DFT results

cubic perovskite PbSnO3 (Pm-3m) by PBEsol → conduction-band effective mass 0.24 m_e
Ca3SiO5 (P4/mmm), no spin by r2SCAN → volume per atom 11 Å^3/atom [experiment: Ca3SiO5 (Cm): volume = 13.36 Å³/atom (diffraction)]
YBrF (P4/nmm) by r2SCAN+rVV10, for the best-conducting or the mean polarisation → first plasmon energy E_p (best-conducting or mean polarisation) 2.76 eV
Pb2FeTaO6 (Pmm2) by PBE (remark: not the ground state) → enthalpy of formation -1.8 eV per atom
hexagonal WC (P-6m2), +2% biaxial strain in the (0001) plane by PBEsol → lattice parameter a 2.956 angstrom, c-axis lattice parameter 2.808 angstrom, density ρ 15.30 g/cc, average nearest-neighbour interatomic distance 2.210 angstrom, shortest center-to-vertex distance in the C coordination polyhedron 2.210 angstrom, longest C–neighbour distance in the first coordination sphere 2.210 angstrom [experiment: unstrained WC (P-6m2): a = 2.905, c = 2.838 Å (powder, X-ray diffraction at 1 bar); unstrained WC (α, hexagonal, P-6m2): density = 15.7 g/cm³ (293 K)]
AuSbI4 (C2/m) by HSE06 → theoretical direct band gap 2.25 eV
Zr2TaCN2 (I4/mmm) by PBEsol, at 300 K with vibrations → finite-temperature volume V at 300 K (DFT-PBEsol, vibrations included) 11.62 Å^3/atom
GeSb2O6 (P312) by r2SCAN, averaged at 300 K → average effective mass of holes 0.57 m_e
δ-Al3Ni2 (P-3m1), under 6 GPa by PET-MAD-S 1.6 (machine-learned potential) → volume per atom 13 Å^3/atom
Na2TiO3 (C2/c) by HSE06 → theoretical energy band gap 5.1 eV
K2TeO3 (P21/c) by r2SCAN+rVV10 → theoretical energy band gap 4.2 eV
CuAl5 (P2/m) by r2SCAN (remark: without LO-TO splitting) → top zone-centre optical mode 360 cm-1